At the HSE level, the Ge–N complex (Ge_La–N_O) in hexagonal lanthanum(III) oxide in P-3m1 (remark: Ge_La–N_O(+8) may not be converged; Ge_La–N_O(+6) may not be converged) shows a (6+/8+) charge transition level above the VBM of 0.39 eV and a (6+/8+) charge transition level below the CBM of 4.91 eV.

According to PBE0, the N–vacancy complex (N_O–V_Sc) in cubic scandium(III) oxide has a pair binding energy for N_O^•••• + V_Sc^× → (N_O-V_Sc)^•••• (isolated defects minus complex) of 5.01 eV, a pair binding energy for N_O^•• + V_Sc^× → (N_O-V_Sc)^•• (isolated defects minus complex) of 5.40 eV, a pair binding energy for N_O^• + V_Sc^× → (N_O-V_Sc)^• (isolated defects minus complex) of 4.98 eV, a pair binding energy for N_O^× + V_Sc^× → (N_O-V_Sc)^× (isolated defects minus complex) of 4.38 eV, a pair binding energy for N_O^× + V_Sc′′′ → (N_O-V_Sc)′′′ (isolated defects minus complex) of 0.17 eV and a pair binding energy for N_O′ + V_Sc′′′ → (N_O-V_Sc)′′′′ (isolated defects minus complex) of -1.44 eV.

According to r2SCAN+U+rVV10, C3H3MnNaO6 in P2_13 has a magnetic moment per atom of 0.0 μB/atom.

According to r²SCAN, MnPaSeS2 in P2_1/m has a modulus of the Mn atomic spin moment with SO coupling of 4.22 Bohr magnetons and a modulus of the Pa atomic spin moment with SO coupling of 0.66 Bohr magnetons.

At the r2SCAN+D4 level, the (0001) surface of 2H-VTe2 in P63/mmc shows a specific surface energy of 0.1 J m⁻².

According to N12-SX, the (10-10) surface of Rb2AgCoCl6 in P-3m1 (5.9 Å film) has a theoretical band gap of 2.6 eV.

At the HISS level, Ti2ZnN MAX phase (+2% (0001) biaxial strain) shows an average DOS within approximately ±0.2 eV of the Fermi level of 0.301 states/eV per atom, an energy difference ΔE with respect to the unstrained lattice of 13.12 meV per atom and a mean in-plane stress (negative in compression) of 7.993 GPa.

At the r²SCAN level, Ag4AuF in P4/mmm shows an optical reflectivity R at 450 nm of 38 %, an optical reflectivity R at 550 nm of 66 %, an optical reflectivity R at 633 nm of 82 % and an optical reflectivity R at 650 nm of 82 %.

According to r²SCAN, CaSeO3 (calcium selenite) in P2_1/c has an average Ca vibrational frequency ω_av of 205 1/cm, an average Se vibrational frequency ω_av of 266 1/cm and an average O vibrational frequency ω_av of 416 1/cm.

At the r2SCAN+rVV10 level, Mn3Zn2Al in Cmmm shows a magnetic moment per atom of 1.6 μB/atom.

At the r²SCAN level, La5Sn3As in P6_3/mcm shows a L* value of 73, a CIELAB a* of -3, a CIE b* of 4 and a C*_ab of 5.

At the r2SCAN+rVV10 level, C30H32N6NiO4P2S4 in P-1 shows a magnetization of 0.028 T.

At the r²SCAN level, YNi3AuB in P6/mmm shows a one-dimensional rms displacement of Y atoms at 298 K of 0.089 Å, a one-dimensional rms displacement of Ni atoms at 298 K of 0.075 Å, a one-dimensional rms displacement of Au atoms at 298 K of 0.071 Å and a one-dimensional rms displacement of B atoms at 298 K of 0.077 Å.

According to HSE, BaCaSi in F-43m has a theoretical smallest direct band-gap energy E_g,dir of 0.72 eV.

At the HSE level, A15 Cr3Rh (+1% (001) biaxial strain) shows a theoretical band gap of 0.0 eV. In the lab, unstrained Cr3Rh (A15, Pm-3n) shows a band gap of 0 eV (a metal, no gap).

At the a hybrid's calculation of manganese's light (HSE06 ΔSCF on r2SCAN+U's structure, scaled to measurement) level, AgMgPS4 in Pna2_1 shows a Mn²⁺ photoluminescence (PL) energy of 1.78 eV.